formula	symmetry	system	theory	result	lab value
GeSi3	P-4m2	-0.8% biaxial strain in the (001) plane	r2SCAN	cell length a 3.853 Å; length of lattice vector c 5.517 Å; ρ 3.180 g/cm^3; average distance from each atom to its closest neighbor 2.361 Å; shortest bond length from Si to its first coordination sphere 2.353 Å; maximum first-shell Si–neighbour separation r_max 2.386 Å	-
AlTi	P-6m2	Si replacing Al, 1 in 18	r2SCAN	cell length a 2.870 Å; length of lattice vector c 4.601 Å; avg. dopant–NN distance (12 neighbors) 2.827 Å; change in average atomic volume -0.598 %	-
CaCu2Si2	I4/mmm	-	PBEsol	cell length a 4.012 Å; length of lattice vector c 9.812 Å; ρ 4.695 g/cm^3; average distance from each atom to its closest neighbor 2.510 Å	a = 4.04, c = 10 Å (ThCr2Si2 type)
NbTaC	P3m1	-	PBEsol	cell length a 3.103 Å; length of lattice vector c 4.936 Å; ρ 11.54 g/cm^3; average distance from each atom to its closest neighbor 2.178 Å	-
rock-salt ScS	Fm-3m	at 4 GPa	PBEsol	cell length a 5.089 Å; ρ 3.881 g/cm^3; average distance from each atom to its closest neighbor 2.544 Å; shortest bond length from S to its first coordination sphere 2.544 Å; maximum first-shell S–neighbour separation r_max 2.544 Å; dilatation ΔV/V -3.308 %	ScS (Fm-3m) at ambient pressure: density = 3.59 g/cm³ (pycnometry); ScS (NaCl type, Fm-3m) at ambient pressure: a = 5.199 Å (298 K)
half-Heusler ZnLiP	-	-	r2SCAN	cell length a 5.703 Å; ρ 3.700 g/cm^3; average distance from each atom to its closest neighbor 2.469 Å	a = 5.76 Å
Sn2Au3Ni3	P-6m2	-	PBEsol	cell length a 5.852 Å; length of lattice vector c 4.252 Å; ρ 13.22 g/cm^3; average distance from each atom to its closest neighbor 2.688 Å	-
ordered Mg0.5Zn0.5S0.5Se0.25Te0.25	P1	-2% biaxial strain in the (001) plane	PBE	cell length a 6.565 Å; cell parameter along the b axis 7.000 Å; length of lattice vector c 8.459 Å; ρ 3.845 g/cm^3; average distance from each atom to its closest neighbor 2.438 Å; shortest bond length from Zn to its first coordination sphere 2.341 Å	-
NiPt2CoSi4	Pm	-	PBE	cell length a 5.327 Å; cell parameter along the b axis 3.475 Å; length of lattice vector c 5.902 Å	-
vacancy-ordered double perovskite PtCs2Cl6	-	-	r2SCAN	cell length a 10.31 Å; ρ 4.077 g/cm^3; average distance from each atom to its closest neighbor 2.632 Å	a = 10.215 Å (299 K, X-ray powder diffraction), density = 4.197 g/cm³
hexagonal close-packed Os	-	at 3 GPa	PBEsol	cell length a 2.721 Å; length of lattice vector c 4.300 Å; ρ 22.92 g/cm^3; average distance from each atom to its closest neighbor 2.663 Å; shortest bond length from Os to its first coordination sphere 2.663 Å; maximum first-shell Os–neighbour separation r_max 2.721 Å	Os (hcp, P63/mmc) at ambient pressure: a = 2.734, c = 4.32 Å; Os (hexagonal, P63/mmc) at ambient pressure: density = 22.6 g/cm³
Al3BN2P2	P-4m2	+2.4% uniaxial strain along [001]	r2SCAN	cell length a 3.295 Å; length of lattice vector c 9.548 Å; ρ 2.910 g/cm^3; average distance from each atom to its closest neighbor 1.960 Å; shortest bond length from N to its first coordination sphere 1.937 Å; maximum first-shell N–neighbour separation r_max 1.952 Å	-
BiSn	Cmce	-	PBEsol	cell length a 11.08 Å; cell parameter along the b axis 6.383 Å; length of lattice vector c 6.483 Å; ρ 9.496 g/cm^3; average distance from each atom to its closest neighbor 3.185 Å; separation of the closest pair of atoms 3.081 Å	-
ceria (CeO2)	-	+1% uniaxial strain along [111]	PBEsol	cell length a 5.403 Å; ρ 7.248 g/cm^3; average distance from each atom to its closest neighbor 2.333 Å; shortest bond length from Ce to its first coordination sphere 2.333 Å; maximum first-shell Ce–neighbour separation r_max 2.358 Å; mean transverse strain ε_trans -0.350 %	unstrained CeO2 (Fm-3m): density = 7132 kg/m³ (296 K); unstrained CeO2 (fluorite, Fm-3m): a = 5.41 Å (X-ray diffraction)
sphene (TiCaSiO5)	C2/c	-	PBEsol	cell length a 6.576 Å; cell parameter along the b axis 8.701 Å; length of lattice vector c 7.051 Å; ρ 3.528 g/cm^3; average distance from each atom to its closest neighbor 1.780 Å; ∠(a, c) of the conventional cell 113.8 degrees	density = 3.53 g/cm³ (titanite, calculated from X-ray cell)
NiCoSi4	P4/mmm	-	PBE	cell length a 3.801 Å; length of lattice vector c 5.391 Å; ρ 4.902 g/cm^3; average distance from each atom to its closest neighbor 2.321 Å; mean Si–neighbor distance (4 nearest neighbors) 2.330 Å	-
NiFe3B4	Pmn21	+0.75% biaxial strain in the (100) plane	PBEsol	cell length a 2.923 Å; cell parameter along the b axis 10.69 Å; length of lattice vector c 3.978 Å; ρ 7.199 g/cm^3; average distance from each atom to its closest neighbor 1.946 Å; shortest bond length from B to its first coordination sphere 1.781 Å	-
AlNb2C MAX phase	-	+1.2% uniaxial strain along [0001]	PBEsol	cell length a 3.081 Å; length of lattice vector c 14.01 Å; ρ 6.482 g/cm^3; average distance from each atom to its closest neighbor 2.346 Å; shortest bond length from C to its first coordination sphere 2.170 Å; maximum first-shell C–neighbour separation r_max 2.170 Å	unstrained AlNb2C (P63/mmc): a = 3.107, c = 13.888 Å (polycrystal, aluminium-poor samples), density = 6.44 g/cm³ (ceramic)
β-Li3Sb	-	-	PBEsol	cell length a 6.492 Å; ρ 3.461 g/cm^3; average distance from each atom to its closest neighbor 2.811 Å	a = 6.576 Å, density = 3.34 g/cm³ (β, X-ray density)
TiMoN2	Imm2	-1.6% biaxial strain in the (001) plane	r2SCAN	cell length a 2.757 Å; cell parameter along the b axis 2.766 Å; length of lattice vector c 10.04 Å; ρ 7.450 g/cm^3; average distance from each atom to its closest neighbor 2.127 Å; shortest bond length from Ti to its first coordination sphere 2.113 Å	-
Hf3TiN4	Pm-3m	+2% biaxial strain in the (111) plane	r2SCAN	cell length a 4.496 Å; ρ 11.70 g/cm^3; average distance from each atom to its closest neighbor 2.248 Å; shortest bond length from Hf to its first coordination sphere 2.248 Å; maximum first-shell Hf–neighbour separation r_max 2.248 Å; strain along the (111) plane normal -1.595 %	-
bcc Cr	-	at 4 GPa	PBEsol	cell length a 2.799 Å; ρ 7.872 g/cm^3; average distance from each atom to its closest neighbor 2.424 Å; shortest bond length from Cr to its first coordination sphere 2.424 Å; maximum first-shell Cr–neighbour separation r_max 2.424 Å; dilatation ΔV/V -1.365 %	Cr (bcc, Im-3m) at ambient pressure: a = 2.89 Å (300 K), density = 7.19 g/cm³ (293 K)
SnSi2Ge3	Cm	-	PBE	cell length a 7.097 Å; cell parameter along the b axis 12.35 Å; length of lattice vector c 7.095 Å	-
TiPbO3	P4mm	+1.5% biaxial strain in the (001) plane	PBEsol	cell length a 3.929 Å; length of lattice vector c 4.042 Å; ρ 8.063 g/cm^3; average distance from each atom to its closest neighbor 2.014 Å; shortest bond length from Ti to its first coordination sphere 1.784 Å; maximum first-shell Ti–neighbour separation r_max 1.983 Å	unstrained TiPbO3 (tetragonal perovskite, P4mm): a = 3.904, c = 4.152 Å (300 K); unstrained TiPbO3 (tetragonal, P4mm): density = 7.94 g/cm³ (calculated from crystal structure)